r²SCAN run on Cu (space group Fm-3m) finished: lattice parameter a = 3.581 angstrom, density = 9.195 g/cm³, nearest-neighbor distance averaged over all atoms = 2.532 angstrom, min. Cu–1NN distance = 2.532 angstrom, longest Cu–neighbour distance in the first coordination sphere = 2.532 angstrom; vs experiment: a = 3.608 Å (fcc, 293 K), density = 8.96 g/cm³ (cubic, 298 K)
revTPSS run on B6 K1 (space group Pm-3m) finished: lattice parameter a = 4.205 angstrom; vs experiment: a = 4.232 Å (CaB6 type, 300 K, X-ray diffraction)
revPBE run on B2 RuGa finished: lattice parameter a = 3.042 angstrom; vs experiment: a = 3.01 Å (CsCl type)
HSE run on ScAlN2 (space group P4/mmm), +1.2% biaxial strain in the (001) plane finished: lattice parameter a = 3.080 angstrom, unit-cell parameter c = 4.278 angstrom, density = 4.090 g/cm³, nearest-neighbor distance averaged over all atoms = 2.139 angstrom, min. Sc–1NN distance = 2.139 angstrom, longest Sc–neighbour distance in the first coordination sphere = 2.178 angstrom
HSE run on Cd3 Hg2 S8 Zn3 (space group P3m1), 3 GPa finished: lattice parameter a = 3.971 angstrom, unit-cell parameter c = 26.34 angstrom, density = 5.498 g/cm³, nearest-neighbor distance averaged over all atoms = 2.412 angstrom, min. Zn–1NN distance = 2.311 angstrom, longest Zn–neighbour distance in the first coordination sphere = 2.395 angstrom
HSE run on ilmenite-type MgSiO₃, Hf incorporated on the Mg sublattice, 1 out of 14 finished: lattice parameter a = 4.736 angstrom, unit-cell parameter c = 13.74 angstrom, average bond length at the dopant site (6 nearest neighbors) = 2.193 angstrom, change in cell volume per atom = 1.800 %
HSE run on In2AlGa2P4As (space group Cm), -1.2% uniaxial strain along [100] finished: lattice parameter a = 20.56 angstrom, b-axis length = 4.011 angstrom, unit-cell parameter c = 5.714 angstrom, density = 4.355 g/cm³, nearest-neighbor distance averaged over all atoms = 2.405 angstrom, min. In–1NN distance = 2.526 angstrom
r²SCAN run on Cu2ZnGeTe4 (space group I-42m), +1% biaxial strain in the (110) plane finished: lattice parameter a = 6.034 angstrom, unit-cell parameter c = 12.11 angstrom, density = 5.844 g/cm³, nearest-neighbor distance averaged over all atoms = 2.589 angstrom, min. Te–1NN distance = 2.563 angstrom, longest Te–neighbour distance in the first coordination sphere = 2.685 angstrom; vs experiment: unstrained Cu2ZnGeTe4 (stannite, I-42m): density = 6.067 g/cm³ (300 K, X-ray); unstrained Cu2ZnGeTe4 (I-42m): a = 5.999, c = 11.918 Å (powder X-ray diffraction)
r²SCAN run on C1 Ge3 Si1 (space group Cm), P incorporated on the C sublattice (next to 3 Ge and 1 Si), 1 out of 6 finished: lattice parameter a = 12.10 angstrom, b-axis length = 3.774 angstrom, unit-cell parameter c = 9.054 angstrom, average bond length at the dopant site (4 nearest neighbors) = 2.393 angstrom, change in cell volume per atom = 3.583 %
HSEsol run on Al3 Pd2 Sm1 (space group P6/mmm) finished: lattice parameter a = 5.387 angstrom, unit-cell parameter c = 4.161 angstrom; vs experiment: a = 5.397, c = 4.199 Å (single crystal, 20 K, single-crystal neutron diffraction)
r²SCAN run on chalcopyrite CdSiAs₂ finished: lattice parameter a = 5.918 angstrom, unit-cell parameter c = 10.937 angstrom; vs experiment: a = 5.885, c = 10.881 Å (chalcopyrite, 298 K)
HSE run on Hg1 Mg1 S2 (space group Cm) finished: lattice parameter a = 4.113 angstrom, b-axis length = 7.045 angstrom, unit-cell parameter c = 7.101 angstrom
GGA-PBEsol run on B1 Fe1 (space group Cmcm) finished: lattice parameter a = 2.832 angstrom, b-axis length = 7.385 angstrom, unit-cell parameter c = 2.954 angstrom, density = 7.165 g/cm³, nearest-neighbor distance averaged over all atoms = 1.963 angstrom, shortest interatomic distance = 1.817 angstrom; vs experiment: a = 2.951, b = 7.564, c = 2.953 Å (powder, X-ray diffraction, on the paper's own axes); B1 Fe1 (Pnma): density = 6.75 g/cm³
r²SCAN run on Al1 Ga4 Ir1 (space group I4/mcm), Si incorporated on the Ga sublattice, 1 out of 16 finished: lattice parameter a = 6.402 angstrom, unit-cell parameter c = 9.639 angstrom, average bond length at the dopant site (9 nearest neighbors) = 2.724 angstrom, change in cell volume per atom = -0.836 %
GGA-PBEsol run on marcasite-type RuSb₂ (space group Pnnm) finished: lattice parameter a = 5.956 angstrom, b-axis length = 6.664 angstrom, unit-cell parameter c = 3.176 angstrom; vs experiment: a = 5.951, b = 6.674, c = 3.179 Å (X-ray diffraction, on the paper's own axes)
r²SCAN run on B20 CoSi (space group P2₁3), +1.5% strain applied along the [111] axis finished: lattice parameter a = 4.393 angstrom, density = 6.817 g/cm³, nearest-neighbor distance averaged over all atoms = 2.296 angstrom, min. Co–1NN distance = 2.290 angstrom, longest Co–neighbour distance in the first coordination sphere = 2.733 angstrom, average transverse strain = -0.396 %; vs experiment: unstrained CoSi (FeSi type (B20), P213): a = 4.447 Å (X-ray diffraction); unstrained CoSi (FeSi type, P213): density = 6.571 g/cm³ (X-ray)
r²SCAN run on Ni7 W6 (space group R-3m) finished: lattice parameter a = 4.720 angstrom, unit-cell parameter c = 25.64 angstrom, density = 15.24 g/cm³, nearest-neighbor distance averaged over all atoms = 2.466 angstrom, shortest interatomic distance = 2.347 angstrom
vdW-DF3-opt2 run on Al4 Ba1 Se7 (space group Pc) finished: lattice parameter a = 7.654 angstrom, b-axis length = 6.522 angstrom, unit-cell parameter c = 14.674 angstrom, β = 121.25 degrees
r²SCAN run on Bi2 O6 Pd1 Sr1 (space group R3), Cu incorporated on the Pd sublattice, 1 out of 4 finished: lattice parameter a = 5.883 angstrom, average bond length at the dopant site (6 nearest neighbors) = 2.039 angstrom
RPBE run on alpha-CdSO₄ finished: lattice parameter a = 6.602 angstrom, b-axis length = 5.029 angstrom, unit-cell parameter c = 5.044 angstrom; vs experiment: a = 6.558, b = 4.698, c = 4.719 Å (diffraction, on the paper's own axes)
r²SCAN run on Ge1 Ti3 (space group I4/mmm) finished: lattice parameter a = 3.873 angstrom, unit-cell parameter c = 8.568 angstrom, density = 5.589 g/cm³, nearest-neighbor distance averaged over all atoms = 2.738 angstrom
r²SCAN+D4 run on olivine-type Mg₂GeSe₄ finished: lattice parameter a = 13.431 angstrom, b-axis length = 7.813 angstrom, unit-cell parameter c = 6.319 angstrom
GGA-PBEsol run on Heusler Pd₂ZrSn finished: lattice parameter a = 6.546 angstrom; vs experiment: a = 6.561 Å (cubic MnCu2Al-type full Heusler, 300 K, powder XRD)
r²SCAN run on okayamalite (Ca₂B₂SiO₇) finished: lattice parameter a = 7.114 angstrom, unit-cell parameter c = 4.818 angstrom, density = 3.294 g/cm³, nearest-neighbor distance averaged over all atoms = 1.637 angstrom, min. B–1NN distance = 1.385 angstrom, longest B–neighbour distance in the first coordination sphere = 1.582 angstrom; vs experiment: a = 7.125, c = 4.818 Å (diffraction)